Crystal  Symmetry  Case  Functional  Remark  Result  measured
monoclinic MnCuCsF6  No. 15  -  r²SCAN+U  -  transport spin polarization for the optimal current direction 0.0 %; maximal altermagnetic spin-splitting energy 0.00 eV; average AM spin splitting 0.000 eV  -
triclinic Cr2Ag2O7  No. 2  -  r²SCAN+U  -  ρ 4.69 g/cm^3; decomposition energy ΔEd (compound minus competing phases) 14 meV per atom  density 4.77 g/cm³ (triclinic)
3R-WS2  R3m  -  r²SCAN+rVV10  without LO-TO splitting  maximum zone-center phonon frequency (no LO-TO splitting) 438 cm^-1  WS2 (P63/mmc): highest zone-centre phonon 438 cm⁻¹ (at 300 K, by infrared reflectance, on a pressed pellet)
cubic ZnLiSb  No. 216  -  r²SCAN+rVV10  -  compression modulus 53 GPa  -
CuPt-ordered AlGaAs2  -  -  r2SCAN meta-GGA  -  calculated minimum direct band gap 1.324 eV  -
A15 Nb3Sb  -  -  r2SCAN meta-GGA  doubtful  room-temperature resistivity 73 μΩ cm  resistivity 72 μΩ cm (single crystal, 300 K, four-probe ac)
cubic Nb2Cu3Li3S8  No. 199  -  r2SCAN meta-GGA  -  ρ 2.89 g/cm^3; cohesive energy per atom 4.31 eV per atom  -
orthorhombic TiP2Se2S4  No. 43  -  HSE06 hybrid DFT  -  calculated minimum direct band gap 2.14 eV  -
LiV2O4  Fd-3m  -  r²SCAN+U  -  ρ 4.11 g/cm^3; decomposition energy ΔEd (compound minus competing phases) 25 meV per atom; density of states at the Fermi level 0.07 per eV per atom  -
trigonal Li2MgO2  No. 164  -  r²SCAN+D3(BJ)  -  calculated electronic band gap 6.1 eV  -
cubic InP  No. 216  pressure: 3 GPa  DFT-LDA  -  electron band mass 0.06 m_0  InP (zincblende, F-43m) at ambient pressure: electron mass 0.078 m_e
Li2O  Fm-3m  -1.2% biaxial strain in the (111) plane  HSE06@PBE  -  calculated electronic band gap 6.7 eV  unstrained Li2O (Fm-3m): optical gap 6.6 eV (optical absorption)
monoclinic Sc2NaRbO4  No. 12  -  r2SCAN meta-GGA  -  formation energy per atom -3.0 eV per atom  -
H-phase AlTi2C  -  -  GGA-PBEsol  -  density of states within about 0.2 eV of the Fermi energy 0.336 states/eV per atom  -
tetragonal Cu2SrGeSb  No. 129  -  GGA-PBEsol  -  calculated electronic band gap 0.0 eV  -
Ta2Si  I4/mcm  -  r²SCAN+rVV10  -  mean atomic volume 16 Å^3/atom  -
tetragonal TiSiO4  No. 119  uniaxially strained by +1.2% along [110]  GGA-PBEsol  -  energy relative to the unstrained structure 0.986 meV per atom; uniaxial stress σ (positive in tension) 2.767 GPa  -
rhombohedral MoF3  No. 167  double counting: following, kelvin: 600  PBEsol+DMFT at 600 K, paramagnetic  -  energy gap from paramagnetic DMFT 3.5 eV; largest dynamically screened local magnetic moment along a single axis in the paramagnetic phase (DMFT) 2.9 μ_B; maximum DMFT instantaneous local moment √⟨m_z²⟩ 2.97 μ_B  -
rhombohedral Zr3C2  No. 167  -  PBEsol, Reuss's bound at 300 K  -  PBEsol-calculated K_Reuss at 300 K 180.1 GPa  -
cubic AuIrCa2  No. 225  -  r2SCAN meta-GGA  -  net spin moment 0.0 μB/atom  -
cubic WBeO4  No. 216  -  GGA-PBEsol  -  softest optical mode frequency at q = 0 (negative if unstable) 30.48 cm^-1  -
omega-phase Ti  -  pressure: 8 GPa  r2SCAN meta-GGA  -  calculated electronic band gap 0.0 eV  Ti (hexagonal) at ambient pressure: band gap 0 eV (a metal, no gap)
tetragonal VLiPO4  No. 91  -  a learned potential, quasi-harmonic to first order, on a structure that the potential relaxed and DFT didn't  -  direction-averaged linear CTE at 300 K (MLIP) 9.6 ×10⁻⁶ K⁻¹; MLIP-predicted mean CLTE, 300 K to 1000 K 11.6 ×10⁻⁶ K⁻¹; Grüneisen parameter γ at 300 K (MLIP) 1.35; thermal pressure coefficient at 300 K from a machine-learning potential 3.99 MPa/K; linear thermal expansion coefficient along the a axis at 300 K from a machine-learning potential 8.7 ×10⁻⁶ K⁻¹; MLIP-predicted axial thermal expansion coefficient αb at 300 K 8.7 ×10⁻⁶ K⁻¹  -
cubic GaFeIr2  No. 225  -  GGA-PBE  -  ρ 15.18 g/cm^3; decomposition energy ΔEd (compound minus competing phases) 31 meV per atom; cohesive energy per atom 5.76 eV per atom; density of states at the Fermi level 0.77 per eV per atom  -